First-principles data

A H–Al defect pair (H_i–Al_C) in C in Fd-3m was studied in hybrid DFT (HSE06) (remark: shallow levels aren't counted), where its highest stable q equals 0 e and its min. stable charge state equals -2 e. Ti2VO4 in C2/m was studied in r2SCAN+U, where its ρ_calc equals 4.47 g/cc and its energy relative to the most stable decomposition products equals 37 meV atom⁻¹. CaRuSi2 in P4/mmm was studied in SOGGA11, where its lowest optical phonon frequency at Γ (imaginary shown as negative) equals 42.60 cm^-1. Ta4AuC2S in P-6m2 was studied in DFT (r2SCAN), where its number of 5d electrons per tantalum atom in filled states equals 3.9, its Ta 5d-band center vs. EF (occupied states) equals -4.06 eV, its number of 5d electrons per gold atom in filled states equals 9.5, its Au 5d-band center vs. EF (occupied states) equals -4.85 eV, its number of 2p electrons per carbon atom in filled states equals 3.3 and its C 2p-band center vs. EF (occupied states) equals -5.43 eV. Within DFT (PBEsol), TiS2 in Pbcn is found to have a cell volume per atom of 18 Å³/atom. Experiment gives TiS2 (C2/m) a volume of 39.12 Å³/atom (diffraction). A vacancy–F defect pair (VO–FO) in α-SnO in P4/nmm was studied in DFT (r2SCAN), where its E_bind (isolated defects minus complex) for F_O^{+} + V_O^{2+} -> (F_O–V_O)^{3+} equals -0.22 eV and its E_bind (isolated defects minus complex) for F_O^{+} + V_O^{0} -> (F_O–V_O)^{+} equals -0.01 eV. Within DFT (r2SCAN), CaMg8Al4 in I4/mmm is found to have a ρ_calc of 2.03 g/cc, an energy relative to the most stable decomposition products of 22 meV atom⁻¹, a cohesive energy of 2.39 eV per atom and a DOS at EF of 0.40 per eV per atom. BiPdSbO6 in P312 (T = 600 K) was studied in DFT (r2SCAN), where its median mean free path (MFP) of heat-conducting phonons equals 10 nm, its median heat-carrier speed equals 2.3 km s⁻¹ and its median phonon scattering time for heat-carrying modes equals 5.5 ps. Within HISS, Y2Mn2Ga2B in C2/m (-0.5% biaxial strain in the (100) plane) (remark: doubtful: it relaxed to a cell whose proportions differ from the given one's by over 8%) is found to have a cell volume per atom of 17 Å³/atom. a film of monoclinic Nb2O5(100) on orthorhombic Sr2Sn(100) was studied in r2SCAN+rVV10 with HSE06 band edges, where its band offset VBM(Nb2O5) − VBM(Sr2Sn) equals -4.01 eV and its band offset CBM(Nb2O5) − CBM(Sr2Sn) equals -0.43 eV. Within DFT (r2SCAN), PbCdO3 in R-3 is found to have a hole effective mass in the ab plane of 3.4 m0 and a hole effective mass along the c axis of 2.8 m0. Within r2SCAN shifted to the HSE06 gap, InSnF7 in P21/c is found to have a refractive index in the long-wavelength limit of 1.49, an ε∞ of 2.23, a refractive index at 589 nm of 1.50, an optical birefringence (λ → ∞) of 0.007, a 589 nm birefringence of 0.007 and an Abbe's number of 71. Within hybrid DFT (HSE06), K2Tl2CdF6 in C2/m is found to have a calculated Eg (direct) of 4.71 eV, a calculated SOC-corrected band gap of 4.52 eV and a calculated spin-orbit-corrected direct band-gap energy of 4.59 eV. Sr2Sn2AsP in P4mm was studied in DFT (r2SCAN), where its superconducting gap parameter Δ equals 0.26 meV, its superconducting gap spread equals 68 %, its London length λL equals 62 nm, its superconducting coherence length equals 390 nm, its renormalized Sommerfeld coefficient γ0(1 + λep) equals 6.7 mJ/(K² mol of formula units) and its total DOS at the Fermi level (both spins) equals 0.29 per eV per atom. C10H11NO8Zn in P2_1 was studied in hybrid DFT (HSE06), where its calculated VBM–CBM gap equals 3.7 eV. Al on Si's site in Ag2CdSiS4 in Pmn21 (in the growth that favours it most) was studied in r2SCAN with HSE06 band edges (remark: further charges may be stable), where its E_form at the VBM (q = +1) equals 1.64 eV and its E_form at the VBM (q = -1) equals 1.22 eV.